- K (Im-3m, 2 atoms per cell, diffraction): unit cell volume (experimental) 151 Å³